Simulation summary

Crystal & Symmetry & System & observed & Functional & Remark & Result \\
\hline
Sr$_{2}$Fe$_{2}$Ge$_{2}$N & C2/m, No. 12 & - & - & r2SCAN & - & resistivity–mean free path product along the worst axis 197 ×10⁻¹⁶ Ω m² \\
Mn$_{3}$P$_{4}$ & C2/m, No. 12 & - & - & r2SCAN & - & largest local spin moment inside an integration sphere 2.43 μB \\
Sr$_{6}$CdSn(BO$_{3}$)$_{6}$ & R$\bar{3}$, No. 148 & temperature: 600 K & - & r2SCAN & - & κ$_{L}$ along a in a single 100 nm grain 1.0 W/m·K; single-grain lattice thermal conductivity κ$_{l}$ (b axis, 100 nm grain) 1.0 W/m·K; grain-interior phonon thermal conductivity parallel to c at 100 nm grain size 1.3 W/m·K \\
BeZrIrAl & P$\bar{4}$3m, No. 215 & - & - & PET-OMat-S (machine-learned potential) & - & atomic volume 15.2 Å^3/atom \\
Ba$_{2}$CuO$_{4}$ & I4/mmm, No. 139 & - & - & r2SCAN & - & first-neighbor distance r(Cu–O) 1.90 Å; first-neighbor distance r(Ba–O) 2.71 Å \\
ScZrIn2 & P4/mmm & - & - & r2SCAN & - & DOS at the Fermi level 0.57 per eV per atom \\
β-Mg$_{2}$SiO$_{4}$ & - & Mn-for-Mg substitution (site 1 of 3), 1 out of 8 & undoped Mg2SiO4 (forsterite, Pnma): band gap 8.8 eV (298 K, approximate value) & PBEsol+U & - & theoretical largest energy gap near the Fermi level 3.224 eV; theoretical highest occupied to lowest unoccupied eigenvalue gap 3.224 eV \\
rhombohedral CoZrF6 & R-3 & - & - & r²SCAN+U & - & electron effective mass in the ab plane 42 mₑ; conduction-band effective mass along c 25 mₑ \\
CaTi$_{2}$Ir$_{2}$ & I4/mmm, No. 139 & - & - & r²SCAN+SOC & - & density of states N(E) averaged over approximately E$_{F}$ ± 0.2 eV 0.686 states/eV per atom \\
2H-AuAlO$_{2}$ & P6$_{3}$/mmc, No. 194 & - & - & r2SCAN & - & E$_{hull}$ 15 meV/atom; cohesive energy (E$_{coh}$) 5.26 eV/atom; volumetric mass density 9.55 g/cm3; ΔH$_{f}$ (incl. SOC) -2.082 eV/atom \\
B20 NiSi (100) & P2$_{1}$3, No. 198 & NiSi termination above NiSi & - & r2SCAN & - & γ$_{surf}$ 0.86 J m⁻² \\
ScPtAs & F-43m & - & - & HSE06 & - & theoretical energy band gap 0.00 eV \\
Nd$_{3}$Si$_{2}$O$_{8}$Cl & C2/c, No. 15 & - & - & r2SCAN & - & rms displacement of Nd along the a axis at 298 K 0.075 Å; rms displacement of Nd along the b axis at 298 K 0.073 Å; r.m.s. amplitude of thermal vibration of Nd along the c-axis at T = 298 K 0.068 Å; rms displacement of Si along the a axis at 298 K 0.071 Å; rms displacement of Si along the b axis at 298 K 0.065 Å; r.m.s. amplitude of thermal vibration of Si along the c-axis at T = 298 K 0.061 Å \\
YCo$_{2}$GeC & Cmcm, No. 63 & - & - & r2SCAN & - & Bader partial charge averaged over Y sites 1.82 e; Bader partial charge averaged over Co sites -0.05 e; Bader partial charge averaged over Ge sites -0.43 e; Bader partial charge averaged over C sites -1.29 e \\
Hf$_{3}$Nb$_{3}$Pt$_{2}$ & Pmm2, No. 25 & keeping the Ta$_{3}$Nb$_{3}$Pt$_{2}$ lattice & - & r2SCAN & - & theoretical energy band gap 0.00 eV \\
Ba2HgS5 & Pnma & - & a = 12.19, b = 8.677, c = 8.371 Å (293 K, diffraction, on the paper's own axes) & PBE0 & - & a 12.196 Å; b 8.755 Å; c-axis lattice parameter 8.451 Å \\
CsCl-type YIn & - & Zr-for-Y substitution, 1 out of 16 & - & r²SCAN+D3(BJ)-ATM+SOC & - & density of states N(E) averaged over approximately E$_{F}$ ± 0.4 eV 0.569 states/eV per atom \\
LuOs$_{2}$Al$_{2}$B & P4/mmm, No. 123 & - & - & PET-OMat-S (machine-learned potential) & - & stiffness matrix element C44 53.92 GPa; Poisson's ratio ν$_{H}$ in the Hill approximation 0.266; polycrystalline P-wave velocity 5.074 km s⁻¹; shear sound speed (polycrystalline) 2.865 km s⁻¹; θ$_{D}$ from the mean sound velocity 377.6 K \\
HfTaSe$_{2}$Te$_{2}$ & P2/m, No. 10 & isolated sheet, layer number N = 1 & - & r²SCAN+D3(BJ) & - & cleavage energy E$_{cl}$ 0.41 J m⁻² \\
FeWO3F2 & Cmcm & - & - & r²SCAN+U & - & atomic volume 13.0 Å^3/atom \\
La$_{3}$Bi$_{2}$Te & Immm, No. 71 & neutral Te self-interstitial, supercell size: 30 atoms & - & PBEsol & - & density of states N(E) averaged over approximately E$_{F}$ ± 0.4 eV 0.365 states/eV per atom \\
Y$_{3}$Ni$_{2}$Si$_{2}$ & Immm, No. 71 & - & - & r2SCAN & - & nickel electric field gradient (V$_{zz}$) -3.99 ×10²¹ V/m²; η of the EFG at Ni 0.09; Ni NQCC (absolute value) 15.6 MHz; highest NQR transition frequency for Ni 7.83 MHz; silicon electric field gradient (V$_{zz}$) 1.09 ×10²¹ V/m²; η of the EFG at Si 0.14 \\
cubic ZrN & - & dilute Ga impurity & - & r2SCAN & it replaces Zr; with a chemical potential of -2.72 eV for the replaced atom & solution energy relative to the elemental solute 1.76 eV \\
CsScGe$_{2}$Br$_{8}$ & P$\bar{3}$, No. 147 & - & - & r²SCAN+rVV10 & - & atomic volume 32.2 Å^3/atom \\
PtSnO$_{4}$ & I4$_{1}$md, No. 109 & - & - & r2SCAN & - & largest longitudinal piezoelectric stress constant 0.12 C/m2; maximum longitudinal piezoelectric coefficient d$_{33}$* 0.5 pC/N; highest shear-mode piezoelectric charge coefficient 0.6 pC/N; magnitude of the piezoelectric charge constant under hydrostatic pressure 0.2 pC/N; maximum longitudinal piezoelectric voltage coefficient 5.1 mV m/N; largest squared thickness coupling factor 0.0 % \\
tetragonal Nb$_{5}$Ge$_{3}$ & - & temperature: 600 K & - & r2SCAN & metallic, and in good metals electrons carry most of the heat; by r2SCAN, their part is 21 W/(m K) at 300 K; the lattice part leaves out scattering by electrons, so may be too high & lattice thermal conductivity (k$_{L}$) 4.6 W/m·K; lattice thermal conductivity κ$_{pure}$ of isotopically pure material 4.7 W/m·K; lattice thermal conductivity at a crystallite size of 100 nm 3.8 W/m·K; thermal diffusivity of the lattice 1.9 mm²/s; volumetric heat capacity at constant volume 2.44 MJ/(m³ K); specific-heat-weighted anharmonic phonon linewidth in percent of frequency 1.0 \\
Ga5AlP4As2 & P3m1 & -2% uniaxial strain along [11-20] & - & M06-SX & - & theoretical min. direct gap 1.753 eV \\
Cu$_{2}$MoSe$_{4}$ & P$\bar{4}$2m, No. 111 & isolated sheet, layer number N = 1 & - & HSE06 & - & VBM depth below vacuum 5.84 eV \\
Na$_{2}$Cu$_{2}$SeTe & P$\bar{6}$m2, No. 187 & - & - & PET-MAD-S 1.6 (machine-learned potential) & - & lowest ω$_{opt}$(Γ) (< 0 if imaginary) 44.34 1/cm \\
crystalline IrNi/a-Al$_{2}$O$_{3}$, interfacial oxygen 2 nm⁻² & - & - & - & r2SCAN & a learned potential made the glass; this method failed its lab check & gate electrode EWF 5.336 eV \\
Ca$_{3}$Ga$_{2}$P$_{4}$ & C2/c, No. 15 & Ca on the Ga site & - & HSE06 & - & ε(0/-) − E$_{v}$ 0.01 eV; E$_{c}$ − ε(0/-) 1.67 eV \\
YBiO & P4/nmm, No. 129 & - & - & r²SCAN+rVV10 & - & formation energy from the elements -2.45 eV/atom \\